When AlBe2Ir (Fm-3m) is calculated with r²SCAN, the net magnetic moment μ is 0.0 Bohr magnetons per atom.

We ran GGA-PBEsol on Co3Ni (R-3m) (+1.5% biaxial strain parallel to (0001)) and found that its length of lattice vector a is 2.484 angstrom, its unit-cell parameter c is 23.85 angstrom, its crystallographic density Dx is 9.207 g/cm³, its average nearest-neighbor distance is 2.446 angstrom, its min. Co–1NN distance is 2.441 angstrom and its d_max from Co to its first coordination shell is 2.484 angstrom.

When Mo4NbPt2Rh (P-4m2) is calculated with GGA-PBEsol, the atomic volume is 15 A^3/atom.

When β-(In0.125Ga0.875)2O3/β-Al0.25In0.25Ga1.5O3, coherently strained to (001)-oriented β-Al0.25Ga1.75O3 is calculated with a dielectric-dependent hybrid+SOC, the conduction band step from β-(In0.125Ga0.875)2O3 to β-Al0.25In0.25Ga1.5O3 is 0.170 eV, the computed band gap of β-(In0.125Ga0.875)2O3 is 4.90 eV and the computed band gap of β-Al0.25In0.25Ga1.5O3 is 5.08 eV.

We ran r²SCAN+rVV10 with HSE06 band edges on zircon-type HfSiO4(110) contacted by orthorhombic NiSi(001) (remark: this method failed a lab check: a barrier's change between two metals on one substrate) and found that its electron barrier height is 2.04 eV and its hole barrier height is 5.25 eV.

When IrSiTa (F-43m) is calculated with BEEF-vdW, the CBM effective mass is 0.27 m₀.

When Co2La6Pd (P-31m) is calculated with r²SCAN+rVV10, the magnitude of the Co quadrupole coupling constant is 2.89 MHz, the highest NQR transition frequency for Co is 0.619 MHz, the electric field gradient Vzz at Pd is -1.71 ×10²¹ V/m², the asymmetry parameter η of the Pd EFG tensor is 0.00, the magnitude of the Pd quadrupole coupling constant is 27.2 MHz and the highest NQR transition frequency for Pd is 8.17 MHz.

We ran r²SCAN on Ba2MgZn (P4/mmm) and found that its asymmetry parameter η of the Zn EFG tensor is 0.00, its magnitude of the Zn quadrupole coupling constant is 0.746 MHz and its highest NQR transition frequency for Zn is 0.224 MHz.

We ran HSE06+SOC on electron carriers in double perovskite La2LiO6Sb and found that its maximum PF/τ at room temperature is 3.6 ×10¹⁰ W/(m K² s), its maximum PF/τ at 600 K is 9.1 ×10¹⁰ W/(m K² s) and its maximum PF/τ at 900 K is 14 ×10¹⁰ W/(m K² s).

We ran r²SCAN on Ga3Mg8Zn2 (Cmmm) and found that its interband ε2 at 0.5 eV is 136, its interband ε2 at 0.75 eV is 65, its interband ε2 at 1 eV is 41, its interband ε2 at 1.25 eV is 33, its interband ε2 at 1.5 eV is 31 and its interband ε2 at 2 eV is 22.

When Ge2PrRh2 (I4/mmm) is calculated with r²SCAN, the interband ε2 at 0.5 eV is 48, the interband ε2 at 0.75 eV is 33, the interband ε2 at 1 eV is 29, the interband ε2 at 1.25 eV is 23, the interband ε2 at 1.5 eV is 18 and the interband ε2 at 2 eV is 15.

When CsNbO8P2 (C2/m) is calculated with r²SCAN, the atomic volume is 17 A^3/atom. As measured, CsNbO8P2 (C2/m) has a volume of 16.70 Å³/atom (diffraction).

We ran r²SCAN+U on Pu2Br2F3 (C2/m) and found that its Bader volume averaged over Pu sites is 19.6 Å3, its Bader volume averaged over Br sites is 31.3 Å3 and its Bader volume averaged over F sites is 13.0 Å3.

We ran r²SCAN on Y2RhIrGa2 (Pmc21) and found that its interband ε2 at 0.5 eV is 44, its interband ε2 at 0.75 eV is 37, its interband ε2 at 1 eV is 28, its interband ε2 at 1.25 eV is 23, its interband ε2 at 1.5 eV is 20 and its interband ε2 at 2 eV is 18.

We ran HSE on Ag3PSe4 (Pmn2_1) (-0.8% biaxial strain parallel to (100)) (remark: doubtful: this method may have relaxed the cell to another structure than the given one) and found that its computed band-gap energy is 1.4 eV.

When C6Cs2FeN6Ni (Fm-3m) is calculated with r²SCAN, the net magnetic moment μ is 0.1 Bohr magnetons per atom.

When InSiTe3 (R-3) is calculated with HSE, the computed band-gap energy is 1.3 eV.

When HgTe2Zn (I-42d) (temp. 300 K) is calculated with r²SCAN+rVV10, the 100 × F_cubic/F_harmonic at classical thermal displacements is 24, the percentage share of four-phonon interactions in the scattering of heat-conducting phonons is 31 and the percentage of κ_lat carried by phonon coherences is 8.

We ran r²SCAN on AuCaY2 (Cmcm) and found that its bulk elastic modulus is 41 GPa.

When CoFeInNb (F-43m) is calculated with r²SCAN, the free-carrier plasma frequency is 3.38 eV, the RMS Fermi velocity is 3.85 ×10⁵ m/s and the ρλ is 18.4 ×10⁻¹⁶ Ω m².

When Cs2CuAuCl2Br4 (I4/mmm) (-1% uniaxial strain along [100]) is calculated with TASK (remark: doubtful), the harmonic mean of the directional hole effective masses is 0.386 m₀.

We ran r²SCAN+U+rVV10 on Cl7Cs3W (P4/mbm) and found that its in-plane (ab) hole effective mass is 29 m₀ and its c-axis hole effective mass is 3.7 m₀.

We ran GGA-PBEsol on super-Cmcm InSb and found that its lowest Γ-point phonon frequency excluding acoustic modes (imaginary reported as negative) is 17.22 cm-1.

We ran r²SCAN+rVV10 shifted to the HSE06 gap on Ba2OS (R-3m) and found that its long-wavelength refractive index is 2.07, its high-frequency relative permittivity is 4.29, its index of refraction at 589 nm is 2.15, its static electronic birefringence is 0.032, its Δn at 589 nm is 0.032 and its νd is 16.

When CdBi2 (I4122) is calculated with r²SCAN+rVV10, the Bader volume averaged over Cd sites is 26.9 Å3 and the Bader volume averaged over Bi sites is 37.5 Å3.

When 4H-Ge (P63/mmc) (at 600 K) is calculated with r²SCAN, the 100 × F_cubic/F_harmonic at classical thermal displacements is 21, the percentage share of four-phonon interactions in the scattering of heat-conducting phonons is 15 and the percentage of κ_lat carried by phonon coherences is 1.

We ran r²SCAN on HfO6Ti2 (C2/m) and found that its bulk elastic modulus is 174 GPa.

When NaAu3ZrTe4 (P-42m) is calculated with mTASK, the computed band-gap energy is 1.2 eV.

When Au2Cu2Ni (C2/m) is calculated with r²SCAN, the magnitude of the Cu quadrupole coupling constant is 3.47 MHz and the highest NQR transition frequency for Cu is 1.98 MHz.

We ran WC on the (10-10) GaPt2Ti surface (P6_3/mmc) (10.9-Å-thick slab) and found that its vacuum work function is 4.4 eV.

We ran r²SCAN on B2CsO6Ta (Pmn2_1) and found that its largest component of the Pockels tensor is 1.97 pm/V, its maximum electro-optic figure of merit n³r is 11.5 pm/V and its maximum n³r/ε with ε along the applied field is 1.05 pm/V.

We ran r²SCAN on Cu7Ag (Fm-3m) and found that its average linear CTE at 1000 K is 16.9 ×10⁻⁶ K⁻¹.